First-principles data

compound; symmetry; system; expt.; method; remark; result
thulium chromium sulfide (Tm2CrS4); No. 29; -; -; DFT (r2SCAN); -; "first-neighbor distance r(Cr–S) 2.43 Å; first-neighbor distance r(Tm–S) 2.62 Å"
copper zirconium silicide (Cu2ZrSi); No. 63; -; -; DFT (r2SCAN); -; "magnitude of the Zr quadrupole coupling constant 14.3 MHz; frequency of the uppermost Zr NQR line 3.86 MHz; V_zz at the Si nucleus 3.49 ×10²¹ V/m²; asymmetry parameter η of the Si EFG tensor 0.57"
LiCN; No. 59; -; LiCN (Pnma): formation enthalpy = -121 kJ/mol, or -0.418 eV/atom; hybrid DFT (HSE06); -; formation energy from the elements -0.24 eV/atom
Na2InGaTe4; I-4; -; -; DFT (r2SCAN); -; "lowest Γ-point phonon frequency excluding acoustic modes (imaginary reported as negative) 35.12 1/cm; relative permittivity ε_r (electronic contribution, averaged over directions) 5.836; static refractive index n(0) averaged over directions 2.416"
rubidium iron chloride (RbFeCl3); No. 15; -; RbFeCl3 (P63/mmc): ordered moment = 2 μB (for Fe, 1.6 K, neutron powder diffraction); hybrid DFT (HSE06); -; maximum absolute local magnetic moment on Fe (atomic-sphere integration) 3.60 μB
CsCl-type HfCo; -; -; -; DFT (r2SCAN); -; "small-sphere absorption in water over the 400–700 nm range 9.8 μm²/μm³; small-sphere absorption in water over the 700–1350 nm range 8.1 μm²/μm³"
CH3LaO7S; No. 78; -; -; r2SCAN+rVV10; -; "B/G ratio 2.35; longitudinal wave velocity 4.59 km/s; transverse wave speed c_T 2.39 km/s; average sound velocity 2.68 km/s; θ_Debye 360 K; theoretical minimum κ_L 1.1 W/mK"
YbClF; P4/nmm; -; -; r2SCAN + spin-orbit coupling; "The undoped crystal's own electrons and holes change the coefficient by 10 μV/K or more up to 10¹⁹ per cm³ at 300 K, up to 10²¹ at 600 K and up to 10²¹ at 900 K, and the second set's often at heavier doping and lower temperature too. Those values, of which some even have their sign reversed, hang on the gap, and on giving electrons and holes the same relaxation time. r2SCAN usually makes a gap too narrow. HSE06 gives these bands a gap of 2.61 eV; The holes are so heavy that they may hop rather than move in bands, which the calculation assumes"; "intrinsic electrical conductivity in the a direction divided by the relaxation time at 600 K 0.61 ×10¹⁸ per Ω m s; intrinsic electrical conductivity in the a direction divided by the relaxation time at 900 K 4.3 ×10¹⁸ per Ω m s; undoped electrical conductivity over relaxation time along the c axis at 600 K 0.32 ×10¹⁸ per Ω m s; undoped electrical conductivity over relaxation time along the c axis at 900 K 2.3 ×10¹⁸ per Ω m s"
lanthanum palladium silicide (La3Pd4Si2); No. 12; -; -; DFT (r2SCAN); -; "small-sphere absorption in water over the 400–700 nm range 21 μm²/μm³; small-sphere absorption in water over the 700–1350 nm range 5.7 μm²/μm³"
ScCoZn3; P-1; -; -; DFT (r2SCAN); -; magnetic moment per atom 0.10 Bohr magnetons per atom
cesium rubidium mercury antimonide (Cs2Rb2HgSb2); No. 166; -; -; DFT (PBEsol); doubtful; "relative permittivity ε_r (electronic contribution, averaged over directions) 5.550; static refractive index n(0) averaged over directions 2.356"
RuIr5 intermetallic; No. 65; -; -; hybrid DFT (HSE06); doubtful: it includes the strain energy of another functional's geometry; formation energy from the elements -0.02 eV/atom
Ba4P2Se; No. 141; -; -; r2SCAN+rVV10; -; "⟨V_Bader⟩(Ba) 33.0 Å^3; ⟨V_Bader⟩(P) 44.2 Å^3; ⟨V_Bader⟩(Se) 49.9 Å^3"
Lu4Au3Li intermetallic; No. 123; -; -; DFT (r2SCAN); -; lowest Γ-point phonon frequency excluding acoustic modes (imaginary reported as negative) 36.89 1/cm
beryllium tungsten oxide (BeWO4); No. 152; -; -; DFT (r2SCAN); -; calculated bandgap 5.34 eV
C11H17Br2InN4OS; No. 2; -; -; r2SCAN+rVV10 shifted to the HSE06 gap; -; "calculated energy difference ΔE (absorption onset minus band gap) 0.09 eV; direct absorption onset at α = 10 μm⁻¹ 2.77 eV; 589 nm absorption coefficient due to k-conserving transitions 0.00 per μm; ideal solar cell efficiency for a 0.5 μm thick absorber with direct absorption only 6.8 %"
MnP3O9; No. 2; -; -; r2SCAN+U; -; largest local spin moment inside an integration sphere 3.32 μB
cesium lithium nickel chloride (Cs2LiNiCl6); No. 164; -; -; DFT (r2SCAN); -; "Curie temperature T_C 86 K; mean-field estimate of the ordering temperature 169 K; Weiss temperature 169 K; bandwidth of spin-wave excitations 131 meV"
SnSbSe3; No. 11; -; -; r2SCAN+rVV10; -; "r.m.s. amplitude of vibration of tin parallel to the a axis at 298 K 0.117 Å; √⟨u_c²⟩ of Sn at 298 K 0.138 Å; r.m.s. amplitude of vibration of antimony parallel to the a axis at 298 K 0.114 Å; √⟨u_c²⟩ of Sb at 298 K 0.136 Å"
Ag3TaTe2Se2; No. 35; -; -; r2SCAN+rVV10; -; "r.m.s. amplitude of vibration of tellurium parallel to the a axis at 298 K 0.130 Å; root mean square displacement (RMSD) of Te along the crystallographic b axis at 298 K 0.156 Å; √⟨u_c²⟩ of Te at 298 K 0.153 Å; r.m.s. amplitude of vibration of selenium parallel to the a axis at 298 K 0.157 Å; root mean square displacement (RMSD) of Se along the crystallographic b axis at 298 K 0.132 Å; √⟨u_c²⟩ of Se at 298 K 0.145 Å"
Hf3AsN; No. 63; -; -; DFT (r2SCAN); -; V/N 16.0 Å^3/atom
Mg14CuAl; P-6m2; neutral Mg vacancy (next to 12 Mg), 48-atom cell, from the pure elements; -; hybrid DFT (HSE06); doubtful: it includes the strain energy of another functional's geometry; defect formation enthalpy ΔH_f 0.72 eV
barium gallium aluminum sulfide (BaGaAlS4); No. 125; evaluated at temperature T = 600 K; -; r2SCAN+rVV10; -; "intragranular κ_lat along the a axis (grain size 100 nm) 1.0 W/mK; κ_L ∥ b (within one 100 nm grain) 1.0 W/mK; κ_L along c in a single 100 nm grain 3.2 W/mK"
epsilon-Ag2V4O11; C2/m; -; -; r2SCAN shifted to the HSE06 gap; -; "calculated energy difference ΔE (absorption onset minus band gap) 0.22 eV; direct absorption onset at α = 10 μm⁻¹ 3.26 eV; 589 nm absorption coefficient due to k-conserving transitions 0.00 per μm; ideal solar cell efficiency for a 0.5 μm thick absorber with direct absorption only 14.6 %"
BiSbSeTe2; No. 166; -; -; SCAN+rVV10; -; V/N 31.6 Å^3/atom
barium bismuth chromium oxide (BaBiCr2O8); No. 12; -; -; r2SCAN+U; -; formation energy from the elements -1.98 eV/atom
CdAl2GeO6; P-3m1; -; -; r2SCAN+D3(BJ); -; "reflectance at 589 nm 8.304 %; refractive index n (λ = 589 nm) 1.809; imaginary part of the refractive index at 589 nm 0.030; refractive index n (λ = 193 nm) 2.023; imaginary part of the refractive index at 193 nm 0.390"
Ir3Sn2Pb; R32; -; -; DFT (PBEsol); without LO-TO splitting; highest phonon wavenumber at q = 0 (without LO–TO splitting) 195 1/cm
yttrium iridium chloride (Y4IrCl5); No. 12; -; -; r2SCAN+rVV10; -; Fermi-level density of states 0.35 per eV per atom
yttrium tungsten nitride (YWN3); No. 11; W monovacancy (V_W), equilibrated with the crystal's decomposition phases; -; r2SCAN with HSE06 band edges; -; "formation energy in the -3 charge state with the Fermi level at the valence band maximum 13.10 eV; formation energy in the -4 charge state with the Fermi level at the valence band maximum 15.72 eV"
C14H14MnN10; No. 14; -; -; r2SCAN+rVV10; -; single-crystal elastic constant C46 10.3 GPa
Mn3Pd5 intermetallic; No. 65; -; -; DFT (r2SCAN); -; "⟨q_Bader⟩(Mn) 0.87 e; ⟨q_Bader⟩(Pd) -0.52 e"